crystal; symmetry; system; theory; remark; result; measured
Y3SbTe2; P-3m1; -; rMS-RPBEl; -; DOS within ~0.2 eV of EF 0.484 states/eV per atom; -
Sc4AsSe3; Cmmm; biaxial ε∥ = +1%, (001) plane; GGA-PBEsol; -; "DOS within ~0.2 eV of EF 0.470 states/eV per atom; strain energy per atom 1.903 meV per atom; mean in-plane stress (negative in compression) 1.554 GPa"; -
SrAg2GaZn; Imm2; -; LDA; doubtful: it relaxed to a cell whose proportions differ from the given one's by over 8%; DOS within ~0.2 eV of EF 0.495 states/eV per atom; -
CoPdS2; P-6m2; -; GGA-PBEsol; -; "DOS within ~0.2 eV of EF 0.682 states/eV per atom; mean Fermi velocity ⟨vF⟩ 3.355 10⁵ m/s; modulus of rigidity (Hill average) 44.63 GPa; Hill Young's modulus EH 120.1 GPa; C11 154.8 GPa; C12 84.94 GPa"; -
BaLaTe2; R-3m; (11-20) facet, thickness t = 11.6 Å; optB86b-vdW; doubtful; DOS within ~0.2 eV of EF 1.516 states/eV per atom; -
SrGa2Al4; Cmmm; -; HSE; -; DOS within ~0.2 eV of EF 0.405 states/eV per atom; -
ZrGeW2Si2; Amm2; -; GGA-PBEsol; -; DOS within ~0.2 eV of EF 0.481 states/eV per atom; -
L12 Fe3Ga; Pm-3m; -1.5% uniaxial strain along [111]; HISS; doubtful: the cells may be in different spin or electronic states, so their differences needn't come from the stated change; "DOS within ~0.2 eV of EF 0.372 states/eV per atom; degree of spin polarisation around EF -39.03 %; highest spin moment of any atom 2.885 μ_B"; unstrained Fe3Ga (Fm-3m): ordered moment = 1.5 μB (for Fe, 298 K, site A)
NbVN2; Pmc2_1; -; LDA; -; DOS within ~0.2 eV of EF 0.176 states/eV per atom; -
Ti5In4; I4/mmm; -; vdW-DF-C09; -; DOS within ~0.2 eV of EF 0.767 states/eV per atom; -
Cu2SiSe4; I-42m; biaxial ε∥ = +1.6%, (110) plane; GGA-PBEsol; -; "DOS within ~0.2 eV of EF 0.726 states/eV per atom; strain energy per atom 2.091 meV per atom; mean in-plane stress (negative in compression) 1.022 GPa"; -
TeO2; Aea2; -; SCAN+rVV10; -; DOS within ~0.2 eV of EF 0.040 states/eV per atom; -
RhCo3Al4; P4/mmm; +0.75% axial strain in the [001] direction; SOGGA; -; "DOS within ~0.2 eV of EF 0.501 states/eV per atom; strain energy per atom 0.465 meV per atom; uniaxial stress (tension positive) 1.891 GPa"; -
B19 TiAu martensite; -; -; MS-PBEl; -; "DOS within ~0.2 eV of EF 0.778 states/eV per atom; mean Fermi velocity ⟨vF⟩ 3.454 10⁵ m/s; degree of spin polarisation around EF 18.25 %; highest spin moment of any atom 0.826 μ_B"; ordered moment = 0.15 μB (for Ti, at 2 K, by neutron diffraction, on a polycrystal)
Al3Ru2; P-3m1; -; LDA; -; DOS within ~0.2 eV of EF 0.369 states/eV per atom; -
Mo3Cr4; I4/mmm; (110) facet, thickness t = 6.3 Å; HISS; -; DOS within ~0.2 eV of EF 0.564 states/eV per atom; -
Y3PTe2; P-3m1; -; LDA; -; DOS within ~0.2 eV of EF 0.477 states/eV per atom; -
CoPt2Pd2; I4/mmm; (110) facet, thickness t = 3.8 Å; HSE; -; "DOS within ~0.2 eV of EF 0.483 states/eV per atom; degree of spin polarisation around EF -49.51 %; highest spin moment of any atom 2.550 μ_B"; -
TaNiGe; P-62m; -; HSE; -; DOS within ~0.2 eV of EF 0.379 states/eV per atom; -
Sn3CSi; R3m; -; HSE; -; DOS within ~0.2 eV of EF 0.171 states/eV per atom; -
In2GaAs3; Immm; -; MS-PBEl; -; DOS within ~0.2 eV of EF 0.549 states/eV per atom; -
SrAgP; P-6m2; -; LDA+SOC; -; "DOS within ~0.2 eV of EF 0.188 states/eV per atom; mean Fermi velocity ⟨vF⟩ 3.508 10⁵ m/s"; -
TiRuIrAl; -; (110) film, about 11 Å thick, with Tl for the outermost Al; SG4; -; DOS within ~0.2 eV of EF 0.590 states/eV per atom; -
ScTaFeGe2; C2/m; -; HSE; -; DOS within ~0.2 eV of EF 0.181 states/eV per atom; -